First-principles data

orthorhombic Li2Mo3Ir15 (Cmmm, #65) by DFT (PBEsol) -> net spin moment 0.00 μB/atom
cubic FeCr2S4 (Fd-3m, #227) by DFT (PBEsol) -> average volume per atom 16.3 A^3/atom [experimental value: volume = 17.83 Å³/atom (diffraction)]
cadmium defect in Al10Ga26N36 by VASP (PBE) -> defect level (VBM = 0) 0.5102 eV, decimal logarithm of the coefficient of hole capture -7.36 cm³/s, temperature of the DLTS peak maximum 262 K, optical emission energy Eem 3.25 eV
BaBr2 (P-6) by r2SCAN+rVV10 -> average volume per atom 33.4 A^3/atom [experimental value: BaBr2 (Pnma): volume = 33.90 Å³/atom (diffraction)]
gamma-MgAgSb, at 3 GPa by DFT (PBEsol) -> near-Fermi-level density of states (DOS, window half-width ≈ 0.2 eV) 0.152 states/eV per atom, ⟨vF⟩ 7.216 10⁵ m/s, polycrystalline shear modulus in the Voigt-Reuss-Hill approximation 24.63 GPa, Hill Young's modulus EH 67.13 GPa, elastic stiffness coefficient c11 98.51 GPa, elastic stiffness coefficient c12 72.90 GPa [experimental value: MgAgSb (I-4c2): Young's modulus = 55 GPa (polycrystal, nanostructure, indentation)]
delafossite CuGaO2 (R-3m, #166) by DFT (PBEsol) -> ΔHf -1.41 eV per atom
hexagonal NaLi3Pt2 (P-6m2, #187) by r2SCAN+rVV10 -> energy width of the hyperbolic regime 0.51 eV, CIELAB chroma 6, L* 77, a* value -4, CIELAB yellow-blue coordinate b* -4, minimum plasma frequency over polarization directions 3.63 eV
triclinic Ag2HgI3Cl (P1, #1) by r2SCAN meta-GGA -> average volume per atom 36.0 A^3/atom
tetragonal MnGeO4 (I41md, #109) by a study of an altermagnet's splitting in HSE06 (with r2SCAN+U's k-mesh correction) (remark: from a coarse k-mesh) -> average altermagnetic spin splitting (HSE06) 0.043 eV
Ti3ON (Imm2) by r2SCAN meta-GGA -> ΔHf -1.94 eV per atom
trigonal BaGe2 (P-3m1, #164) by PET-OMAD-S (machine-learned potential) -> bulk modulus B 45 GPa
orthorhombic GeTeSe (Pmm2, #25) by r2SCAN+rVV10 -> ρ 5.41 g cm⁻³, ΔE vs. competing phases 71 meV atom⁻¹, cohesive energy per atom 3.19 eV per atom, D(EF) 0.28 per eV per atom [experimental value: GeTeSe (α): density = 5.6 g/cm³]
orthorhombic Ga2Al2SeS5 (Pmc21, #26) by optB86b-vdW -> ρ 3.55 g cm⁻³, ΔE vs. competing phases 17 meV atom⁻¹
AgI (Pc) by r2SCAN+D4 -> ρ 5.78 g cm⁻³, ΔE vs. competing phases 45 meV atom⁻¹ [experimental value: AgI (phase not stated): density = 5.67 g/cm³ (298 K)]
orthorhombic Mg2RhB2 (Cmmm, #65) by r2SCAN meta-GGA -> ρ 4.88 g cm⁻³, ΔE vs. competing phases 112 meV atom⁻¹, cohesive energy per atom 4.49 eV per atom, D(EF) 0.30 per eV per atom
orthorhombic La3Tl5 (Cmcm, #63) by r2SCAN+rVV10 -> average volume per atom 29.6 A^3/atom
monoclinic Ca2AcSbO6 (Pc, #7) by r2SCAN meta-GGA -> ΔHf -2.91 eV per atom
scheelite-type CaMoO4 (I41/a) by r2SCAN+rVV10 -> ω_max(Γ) without LO-TO splitting 897 cm-1, phonon frequency ω of the strongest Raman-active mode with 120 < ω < 400 cm⁻¹ 326 cm-1, differential Raman cross-section per unit volume of the most intense peak between 120 and 400 cm⁻¹ 193.9 10⁻⁹ per cm and steradian, Raman efficiency summed over all non-longitudinal modes between 120 and 400 cm⁻¹ 468.8 10⁻⁹ per cm and steradian, peak area of the strongest Raman mode in the 120–400 cm⁻¹ region normalized to the area of the entire spectrum 15 % [experimental value: highest zone-centre phonon = 877 cm⁻¹ (Raman spectroscopy)]
hexagonal VNb2N3 (P-62m, #189) by DFT (PBEsol) -> near-Fermi-level density of states (DOS, window half-width ≈ 0.4 eV) 0.163 states/eV per atom
tetragonal BeSi2As2 (I-4m2, #119) by PBEsol, quasi-harmonic to first order -> average linear thermal expansion coefficient at 300 K (PBEsol) 3.9 ppm/K, DFT-PBEsol average linear TEC in the range 300–1000 K 5.2 ppm/K, average Grüneisen parameter at 300 K (PBEsol) 0.56
hcp Hf by DFT (PBEsol) -> elastic stiffness coefficient c13 74.11 GPa, elastic stiffness coefficient c33 206.4 GPa, elastic stiffness coefficient c44 51.82 GPa, ν_VRH 0.289, longitudinal sound speed in the polycrystalline material 3.719 km s⁻¹, transverse acoustic velocity vT in polycrystalline form 2.026 km s⁻¹ [experimental value: C13 = 66.1 GPa (hcp, single crystal, 298 K, contains 4.1 mass% Zr), C33 = 196.9 GPa (hcp, single crystal, 298 K, contains 4.1 mass% Zr), C44 = 55.7 GPa, Poisson's ratio = 0.26 (hcp, 298 K), longitudinal speed of sound = 3671 m/s, transverse speed of sound = 2000 m/s (hcp)]
hexagonal KGeP (P63mc, #186) by r2SCAN+rVV10 -> maximum eigenvalue of the hole effective-mass tensor 2.23 m₀, energy separation to the next band at the valence band maximum 1.08 eV, minimum energy separation to the next conduction band for states near the CBM 0.23 eV, smallest separation ΔE_min to the next band for near-edge hole states 0.98 eV, heavier-carrier mean m* 0.43 m₀, contrast between electron and hole directions 30.4
CuAlS2 (Pmc21) by r2SCAN+rVV10 -> average volume per atom 18.2 A^3/atom [experimental value: CuAlS2 (I-42d): volume = 18.57 Å³/atom (diffraction)]
rock-salt PbPo, temperature: 300 by r2SCAN+rVV10 -> r2SCAN Boltzmann-transport lattice thermal conductivity κl along the best-conducting direction at 300 K 1.77 W m⁻¹ K⁻¹, directionally averaged lattice thermal conductivity κl at 300 K for a monoisotopic composition (Peierls–Boltzmann equation, r2SCAN) 1.77 W m⁻¹ K⁻¹, relative weight of four-phonon processes in the scattering of heat-conducting phonons at 300 K (r2SCAN Boltzmann transport) 21 %, MFP below which phonons contribute 50% of κ_lat at 300 K (r²SCAN, BTE) 5.5 nm, κL along a at 300 K (BTE, r2SCAN) 1.77 W m⁻¹ K⁻¹, lattice contribution to the thermal conductivity along b at 300 K (Boltzmann transport, r2SCAN meta-GGA) 1.77 W m⁻¹ K⁻¹